Computed values

Calculations on rhombohedral ordered Mg0.5Hg0.25Zn0.25S (R3m, No. 160) with DFT-PBEsol yield a Debye temperature from elastic wave velocities of 258.6 K. Calculations on cubic Li2IrGa (F-43m, No. 216) with DFT-PBEsol yield an EPC constant λ of 0.269 and a mean free path le of conduction electrons at room temperature of 15.88 nm. Calculations on hexagonal Rh2Zn3Sn2 (P6_3/mmc, No. 194) with DFT-r2SCAN yield a minimum Rh–Zn interatomic distance of 2.46 Å, a dNN(Zn–Zn) of 2.54 Å and a minimum Rh–Sn interatomic distance of 2.71 Å. With DFT-r2SCAN, we obtain for tetragonal Zr8CuAl2 (P4/mmm, No. 123) a ħω_p (intraband, unscreened) of 2.74 eV, a lowest unscreened intraband plasma energy over electric-field directions of 2.24 eV, a lowest volume plasmon energy Ep of 15.25 eV, a plasmonic quality factor −ε1/ε2 at 633 nm of 0.09, a solar absorptance at zero transmittance of 38 % and a visible light transmittance of a 10 nm film of 19 %. Calculations on orthorhombic Ti5SnN (Immm, No. 71) with DFT-r2SCAN yield an atomic volume of 15.3 A^3/atom. Calculations on a P-3m1 Ta2C(01-11) contact on P4_2/mnm SnO2(101) with r²SCAN+rVV10 with HSE06 band edges (remark: this method failed a lab check: a barrier's change between two metals on one substrate) yield a barrier height ΦBn of -0.22 eV and a barrier height ΦBp of 3.07 eV. With DFT-HSE06, we obtain for trigonal EuMn2Bi2 (P-3m1, No. 164) (remark: not the ground state) a calculated energy band gap of 0.00 eV. Calculations on Ti4SiN2 (Cmcm) with DFT-r2SCAN yield a shear modulus of 118 GPa and a Young's modulus E of 298 GPa. With r²SCAN with HSE06 band edges, we obtain for V_{Dy} in hexagonal Dy3CuGeSe7 (P6_3, No. 173) (remark: further charges may be stable) a N_unpaired (excluding 4f, q = +1) of 0.00, a N_unpaired (excluding 4f, q = -2) of 1 and a N_unpaired (excluding 4f, q = -3) of 0.00. With DFT-r2SCAN, we obtain for SrLaON (R3m) a Fröhlich coupling constant α for electrons of 1.99, a stabilisation energy of the electron polaron of 121 meV, an electron polaron effective mass of 0.96 m_0 and a mean longitudinal optical phonon energy of 59 meV. With HSE06 + SOC, we obtain for MgS/ZnSTe (Te content 31.25%), pseudomorphic on ZnSe(001) a calculated energy gap of the first layer of 4.539 eV. Calculations on neutral V_{Pd} in tetragonal La2Pd2Pb (P4/mbm, No. 127) (palladium chemical potential at its upper limit) with DFT-r2SCAN yield an E_f of 1.40 eV. With Meep, on r²SCAN with the gap of HSE06, we obtain for monoclinic GdTa4O12 (Pm, No. 6) a polarization extinction ratio (PER) of the wire grid at 365 nm of 1.3 dB and an optical transmission through the wire-grid polarizer (WGP) at 365 nm of 92 %. With DFT-r2SCAN, we obtain for hexagonal Ti6Si2B (P-62m, No. 189) a pressure coefficient of the highest-frequency mode of 4.9 cm-1/GPa, a Gruneisen parameter of the highest phonon mode of 1.27, a lowest mode Grüneisen constant from 50 cm-1 upwards of 0.74 and a K of 157 GPa. With DFT-r2SCAN, we obtain for orthorhombic Sc2Pd5Ga (Pbam, No. 55) a minimum Pd–Ga interatomic distance of 2.60 Å and a minimum Sc–Pd interatomic distance of 2.74 Å. Calculations on O_{N}-H_{i} in beta-Si3N4 with DFT-r2SCAN (remark: the host may rearrange around O_N–H_i(-4); some electrons of O_N–H_i(-4) may be the host's own; O_N–H_i(-4) may not be converged) yield a charge-state transition level (-2/-4) referenced to the VBM of 4.79 eV. With DFT-r2SCAN, we obtain for Rb5Li6B11O22 (C2) an elastic constant C44 of 29.2 GPa, an elastic constant C55 of 24.0 GPa, an elastic constant C66 of 27.7 GPa, an elastic constant C15 of 15.3 GPa, an elastic constant C25 of 3.5 GPa and an elastic constant C35 of 13.5 GPa. With DFT-r2SCAN, we obtain for orthorhombic CuRh2Al4 (Cmmm, No. 65) an EPC constant λ of 0.633 and a mean free path le of conduction electrons at room temperature of 6.640 nm. Calculations on Sc3TaO7 (Cmcm) with r²SCAN + SOC yield a r2SCAN band gap with spin-orbit coupling of 3.62 eV. Calculations on Ge in place of Ga at the interface of NiAl(001) on GaAs(001) (1.56×10¹⁴ per cm²) with DFT-r2SCAN (remark: an idealized interface; this method failed its lab check on Si and Ge) yield a barrier height for electrons (ΦB,n) of 0.11 eV and a p-type Schottky barrier height of 0.85 eV. With r²SCAN+rVV10, we obtain for orthorhombic Tl2BaI4 (Cmmm, No. 65) an average Bader charge of Tl of 0.58 e, an average Bader charge of Ba of 1.50 e and an average Bader charge of I of -0.67 e. Calculations on orthorhombic AgCdVO4 (Pnma, No. 62) with DFT-r2SCAN yield a calculated direct band gap of 2.48 eV. With DFT-HSE06, we obtain for a random substitutional alloy of BaMo0.9W0.1O4 (I4_1/a, No. 88) a calculated band gap including spin-orbit coupling of 5.59 eV, a calculated band-gap bowing of 0.75 eV and a bowing parameter b (with SOC) of 0.81 eV. With DFT-r2SCAN, we obtain for c-BN (remark: without LO-TO splitting) a highest-frequency Γ mode without LO–TO splitting of 1044 cm⁻¹. When it is measured, the highest zone-centre phonon is 1056 cm⁻¹ (zinc blende (cubic), Raman scattering). With DFT-r2SCAN, we obtain for monoclinic Ag5In2F12 (C2/m, No. 12) (remark: has imaginary modes) a phonon ω_min (imaginary modes negative) of -19 cm⁻¹, a phonon cutoff frequency of 541 cm⁻¹ and a highest zone-center longitudinal optical phonon frequency of 541 cm⁻¹. Calculations on I4_1/amd Sn(110)/P3_121 Te(10-10) with r²SCAN+rVV10 (remark: this method failed a lab check: work of separation) yield an interface separation energy of 0.68 J m-2. With DFT-r2SCAN, we obtain for monoclinic C13H11Br2N2Sb (Cm, No. 8) (+1% (001) biaxial strain) (remark: doubtful: the cell may not be fully relaxed) a hole eff. mass (directional harmonic avg.) of 6.342 m_0. With r²SCAN+U, we obtain for tetragonal CrTiIrO6 (P4_2nm, No. 102) a Cr-site Vzz of 1.72 ×10²¹ V/m², an absolute value of eQV_zz/h at the chromium nucleus of 6.25 MHz, a highest NQR transition frequency for Cr of 3.15 MHz, a Ti-site Vzz of 2.28 ×10²¹ V/m² and a (Vxx − Vyy)/Vzz at the Ti site of 0.22. With r²SCAN+rVV10, we obtain for P2_12_12 Pd7Se4(110)/R-3m KNdTe2(10-14) a shortest interatomic distance across the interface of 2.70 Å and an interface dipole Δ of 1.24 eV. Calculations on monoclinic K3LiAuO4 (C2/c, No. 15) with DFT-r2SCAN yield a minimum Li–O interatomic distance of 1.91 Å, a minimum Au–O interatomic distance of 1.98 Å and a minimum K–O interatomic distance of 2.68 Å. With PBEsol+SOC, we obtain for trigonal Nb3Co2NiSi3 (P3m1, No. 156) a density of electronic states g(E) within roughly 0.2 eV on either side of the Fermi level of 0.459 states/eV per atom. With DFT-r2SCAN, we obtain for Pb5Bi17O23(PO4)5 (Cm) a Pb 6s orbital occupancy per atom of 1.9, an occupied Pb 6s band centre relative to the VBM of -5.13 eV, a Pb 6p orbital occupancy per atom of 0.9, an occupied Pb 6p band centre relative to the VBM of -2.80 eV, a Bi 6s orbital occupancy per atom of 1.7 and an occupied Bi 6s band centre relative to the VBM of -8.26 eV.